DFT results

| crystal | space group | case | experiment | functional | remark | result |
|---|---|---|---|---|---|---|
| NaLiFe2O4 | I-4 | - | - | r2SCAN+U | - | largest atomic moment 3.70 μB; magnetisation 0.00 T; lead of parallel spins over the best other order -277 meV per magnetic atom |
| AlBP2 | P-4m2 | at p = 15 GPa | - | PBEsol | - | lowest optical phonon at the zone centre (negative if imaginary) 134.5 cm⁻¹ |
| vanadium(IV) oxide | Pbcn | - | V2O4 (α, P21/c): formation enthalpy -341.1 kcal/mol (298 K) | PBEsol | - | formation energy -2.42 eV/atom |
| GaAuZn2O4 | R-3m | - | - | r²SCAN | - | density 7.99 g/cm³; energy above competing phases 56 meV/atom; cohesive energy 4.02 eV/atom; states at Fermi level 0.017 per eV per atom |
| breithauptite (NiSb) | P63/mmc | - | a = 3.942, c = 5.155 Å (breithauptite, niccolite type, 298 K, X-ray diffraction), density 8.75 g/cm³ (300 K) | PBEsol | - | lattice constant a 3.914 Å; lattice constant c 5.073 Å; density 8.906 g/cm³; mean distance to the nearest neighbour 2.564 Å |
| iron dichloride | C2221 | - | FeCl2 (R-3m): cohesive energy 234 kcal/mol (298 K); FeCl2 (lawrencite, R-3m): density 3.212 g/cm³ (X-ray) | PBE | - | density 3.30 g/cm³; energy above competing phases 19 meV/atom; cohesive energy 3.33 eV/atom |
| GaAuLa | P63/mmc | - | - | r²SCAN | - | volume 23.8 Å³/atom |
| CdAsO2Cl | P21 | - | - | HSE06+D3 | - | computed band gap 3.78 eV |
| A15 V3Au | Pm-3n | - | V3Au (Pm-3m): volume 15.57 Å³/atom (diffraction) | PW91 | - | volume 14.5 Å³/atom |
| K2IrO4 | I4/mmm | - | - | r²SCAN | the magnetic order is undecided | magnetic moment 0.33 μB/atom |
| zinc-blende beryllium telluride | - | +1% [111] uniaxial strain | unstrained BeTe (zinc blende, F-43m): smallest direct gap 4.1 eV (300 K, optical reflection) | GW (G0W0 from PBEsol) | - | computed smallest direct gap 4.465 eV |
| LuYCBr2 | P3m1 | - | - | HSE06+D3 | - | computed least direct gap 1.70 eV; density 6.54 g/cm³; energy above competing phases 4 meV/atom |
| V3S | I-42m | - | - | PBE | - | shear modulus 99 GPa; Young's modulus 255 GPa |
| RaAl2Se4 | C222 | - | - | HSEsol | - | formation energy -1.37 eV/atom |
| rock-salt ScS | Fm-3m | +1.6% uniaxial strain along [001] | - | LDA | - | density of states within about 0.2 eV of the Fermi level 0.522 states/eV per atom; mean Fermi velocity 7.234 10⁵ m/s |
| Sr2Sb2O2Se3 | C2/c | - | Sr2Sb2O2Se3 (P21/c): volume 24.05 Å³/atom (295 K, diffraction) | r2SCAN+rVV10 | - | volume 23.8 Å³/atom |